formula	space group	method	volume [Å³ per atom]	expt.
NbGaCa₂O₆	I4/m, tetragonal	DFT (PBEsol)	11	-
rock-salt cesium fluoride	-	RPBE	32	volume 27.11 Å³/atom (diffraction)